Within r2SCAN+rVV10 shifted to the HSE06 gap, LaGd3O4Br4 in Amm2 is found to have a refractive index along the a axis at 589 nm of 2.07, a b-axis refractive index at 589 nm of 2.07 and a refractive index n in the crystallographic c direction at λ = 589 nm of 2.00. The (100) surface of BaCoOS in Cmcm (ending in BaCoOS over BaCoOS) was studied in r²SCAN, where its Co surface-atom displacement along the outward normal, referenced to the slab center equals -0.37 angstrom, its Ba surface-atom displacement along the outward normal, referenced to the slab center equals -0.09 angstrom, its S surface-atom displacement along the outward normal, referenced to the slab center equals 0.12 angstrom and its O surface-atom displacement along the outward normal, referenced to the slab center equals -0.19 angstrom. FrK2F3 in P-3m1 (+2.4% uniaxial strain along [0001]) was studied in LAK, where its cell volume per atom equals 21.9 Å3/atom. Within AMSET without the carriers' screening of phonons (r2SCAN's bands fitted to HSE06's, with spin-orbit coupling), ZrSn2Se4 in Pbam is found to have a μ_p at 600 K from AMSET of 10 cm² V⁻¹ s⁻¹, a p-type PF_max (AMSET, 600 K) of 6.5 μW/(cm K²), an AMSET-predicted Seebeck coefficient α at n_h = 10¹⁹ cm⁻³ and T = 600 K of 371 μV/K, a figure of merit zT at 600 K and optimal hole doping, using an assumed value of κ_l of 0.26, a μ_h (AMSET, 600 K, second-best axis) of 10 cm² V⁻¹ s⁻¹ and an inverse hole lifetime due to polar phonons in the impurity-free crystal at 600 K of 247.4 per ps. Sr2Pt4Si3(1 0 0) in I-4m2 (8.3 Å film) was studied in WC (remark: doubtful: it includes the strain energy of another functional's geometry), where its surface energy per unit area equals 1.30 J m-2. Within r2SCAN+rVV10, HgSc2Se2Te2 in C2 is found to have a CBM effective mass of 0.42 m0. Within LDA, Li2Nb2Se3Te in P3m1 (remark: doubtful) is found to have a mean high-frequency relative permittivity of 14.06 and a direction-averaged n(0) of 3.750. Within PBEsol, Co7Pt in Fm-3m (+1% biaxial strain in the (001) plane) (remark: doubtful) is found to have a ΔE vs. the undeformed cell of 1.957 meV atom⁻¹. Within r²SCAN, SrLa5 in P4/mmm is found to have a maximum ρλ over the transport axes of 222 ×10⁻¹⁶ Ω m². Within HSE06, CdI2-type GeI2 in P-3m1 (-0.75% biaxial strain in the (0001) plane) is found to have a calculated E_g^dir of 2.637 eV. Experiment gives unstrained GeI2 (P-3m1) a band gap of 2.59 eV (optical measurement). Within r²SCAN, melilite-type Y2Be2SiO7 is found to have an electron Fröhlich coupling constant of 2.42, a polaronic binding energy of a conduction electron of 189 meV, a polaron effective mass m*_p (electron) of 1.2 m0 and an average LO phonon energy of 75 meV. Within r²SCAN, ScMg6Zr in P4/mmm is found to have a scandium electric field gradient (V_zz) of 0.23 ×10²¹ V/m², a scandium electric field gradient (EFG) asymmetry parameter of 0.00, a Sc quadrupolar coupling constant C_Q (absolute value) of 1.23 MHz, a highest ν_NQR(Sc) of 0.264 MHz, a zirconium electric field gradient (V_zz) of -1.80 ×10²¹ V/m² and a zirconium electric field gradient (EFG) asymmetry parameter of 0.00. hexagonal ZnS(0001)A [4H polytype] on top of tetragonal TeO2(110) was studied in r2SCAN+rVV10 with HSE06 band edges, where its ΔE_v (ZnS relative to TeO2) equals -0.395 eV and its ΔE_c (ZnS relative to TeO2) equals -1.08 eV. La2NiAlO6 in R-3 (spins alternating (10-11) planes) was studied in r²SCAN, where its mass per unit volume equals 6.831 g/cm3 and its average nearest-neighbor distance equals 1.993 angstrom. Within r²SCAN, Pd2CuBi in Fm-3m is found to have a σ_abs/V for a small spherical nanoparticle in water at λ = 400–700 nm of 15 μm²/μm³ and a σ_abs/V for a small spherical nanoparticle in water at λ = 700–1350 nm of 8.3 μm²/μm³. Na3CeNp2N6 in C2/m was studied in r²SCAN, where its density of states at the Fermi energy equals 0.086 per eV per atom. RbYHgBr6 in P-31c was studied in r2SCAN+rVV10, where its nearest-neighbour Y–Br distance equals 2.80 angstrom, its nearest-neighbour Hg–Br distance equals 2.82 angstrom and its nearest-neighbour Rb–Br distance equals 3.37 angstrom. The point defect P(S) in AgTaS3 in Cmcm (site 8f at 0 0.33 0.57, in the growth that favours it most) was studied in r2SCAN with HSE06 band edges (remark: further charges may be stable), where its energy of formation for net charge +2 with the electron chemical potential at the VBM equals 2.51 eV, its energy of formation for net charge +1 with the electron chemical potential at the VBM equals 1.76 eV and its energy of formation for net charge -1 with the electron chemical potential at the VBM equals 2.43 eV. Within PET-MAD-S 1.6 (machine-learned potential), Zn2C in P63/mmc is found to have an enthalpy of formation of 0.87 eV/atom. Within r²SCAN, Sr2AuGe in P21/m is found to have an average Bader volume of Sr of 21.6 Å³, an average Bader volume of Au of 37.5 Å³ and an average Bader volume of Ge of 37.3 Å³. Within r2SCAN+rVV10, ordered GeSe0.5S0.5 in P21/m is found to have a C46 of 0.7 GPa. Within MACE-MPA-0+D3(BJ) (machine-learned potential), Sb4S3Se2Te in P3m1 (-0.75% uniaxial strain along [1-100]) is found to have a ΔE vs. the undeformed cell of 0.174 meV atom⁻¹ and a uniaxial stress (+ tensile, − compressive) of -0.282 GPa. Within HSE06 + spin-orbit coupling, positive charge carriers (holes) in CdZn2Te3 in Cc is found to have a thermopower at room temperature for a doping level of 1e+18 cm⁻³ of 461 μV/K, a thermopower at room temperature for a doping level of 1e+19 cm⁻³ of 266 μV/K, a thermopower at room temperature for a doping level of 1e+20 cm⁻³ of 100 μV/K and a thermopower at room temperature for a doping level of 1e+21 cm⁻³ of 28 μV/K. Within r²SCAN, LiCuF6 in C2/c is found to have an E above hull of 122 meV atom⁻¹, a cohesive energy (E_coh) of 2.88 eV/atom and a mass per unit volume of 3.22 g/cm3.